First-principles data

amorphous SnO2–SiO2–ZrO2–In2O3 (45.2 mol% SnO2, 25.8 mol% SiO2, 21.5 mol% ZrO2, 7.5 mol% In2O3)
functional: r²SCAN
remark: a learned potential made the glass
total dielectric constant (electronic + ionic): 13.681

NbNiAl (space group I4mm)
functional: r²SCAN
volume per atom: 14.0 Å³ per atom

orthorhombic PbZrF6 (lead hexafluorozirconate) (space group Cmme, orthorhombic), mobile electrons
functional: HSE06 + spin-orbit coupling
maximum S²σ/τ at 300 K: 20 ×10¹⁰ W/(m K² s)
maximum S²σ/τ at 600 K: 31 ×10¹⁰ W/(m K² s)
maximum S²σ/τ at 900 K: 36 ×10¹⁰ W/(m K² s)

triclinic Bi6TcO12 (space group P-1, triclinic)
functional: r²SCAN
m*h,∥c: 1.7 m_e
hole effective mass mh* at 20° to the [110] axis: 36 m_e

Pb7S5Se2 (space group R-3m), at 4 GPa
functional: PBEsol
calculated electronic band gap: 0.00 eV

orthorhombic MgHgSe2 (space group Pmn21, orthorhombic)
functional: r2SCAN+rVV10 and r2SCAN
frequency of the strongest IR mode: 277 cm^-1
IR intensity of the most intense mode: 234 km/mol
infrared intensity sum: 981 km/mol
highest infrared-active longitudinal optical mode frequency: 315 cm^-1

tetragonal Sc3Co2Pd (space group P4/mmm, tetragonal), Zn substitutional on Co, sublattice concentration 1/8
functional: r²SCAN
density of electronic states g(E) within roughly 0.4 eV on either side of the Fermi level: 0.449 states/eV per atom
degree of spin polarisation around EF: 22.48 %
largest local magnetic moment (spin contribution): 1.337 μ_B

triclinic CAs2O5 (space group P1, triclinic)
functional: r2SCAN and r2SCAN+rVV10
remark: signs depend on the cell's orientation
electro-optic tensor element r22: 7.62 pm/V
electro-optic tensor element r11: -4.72 pm/V
electro-optic tensor element r62: -3.42 pm/V
electro-optic tensor element r42: -3.26 pm/V
electro-optic tensor element r23: -2.87 pm/V
electro-optic tensor element r43: 2.64 pm/V

scandium oxide (110) [Ia-3] covered by iron diselenide (010) [Pnnm]
functional: r2SCAN+rVV10
work of separation W_sep: 1.08 J/m²
shortest film–substrate distance: 2.11 Å
interfacial dipole shift: 1.66 eV

AlAs1−xPx (x = 0.375)–AlxGa1−xAs (x = 0.25) heterointerface grown on GaAs(001)
functional: HSE06 + spin-orbit coupling
conduction band offset (Al0.25Ga0.75As relative to AlAs0.625P0.375): 0.250 eV
valence band offset (AlAs0.625P0.375 relative to Al0.25Ga0.75As): -0.562 eV
calculated bandgap of AlAs0.625P0.375: 1.935 eV
calculated bandgap of Al0.25Ga0.75As: 1.623 eV

trigonal RbLiIrCl6 (space group P312, trigonal)
functional: r2SCAN+rVV10
CBM effective mass: 13.00 m_e

orthorhombic Sc3SiC3 (space group Cmcm, orthorhombic)
functional: r²SCAN
calculated electronic band gap: 0.00 eV

Sr8AgGa2 (space group Cm)
functional: r²SCAN
magnetic moment: 0.08 Bohr magnetons per atom

SiNH6F (space group R3m)
functional: HSE06+D3
calculated electronic band gap: 6.64 eV

Ni (nickel)
functional: r²SCAN
K0: 219 GPa
lab value: bulk modulus 187.6 GPa (0 K)

tetragonal Co5Pt4Ni4 (space group I4/m, tetragonal)
functional: PET-OMat-S (machine-learned potential)
C44: 126.1 GPa
Poisson's ratio from the Hill-averaged bulk and shear moduli: 0.241
polycrystalline longitudinal sound velocity: 4.476 km s⁻¹
polycrystalline transverse sound velocity: 2.614 km s⁻¹
θD^el: 372.6 K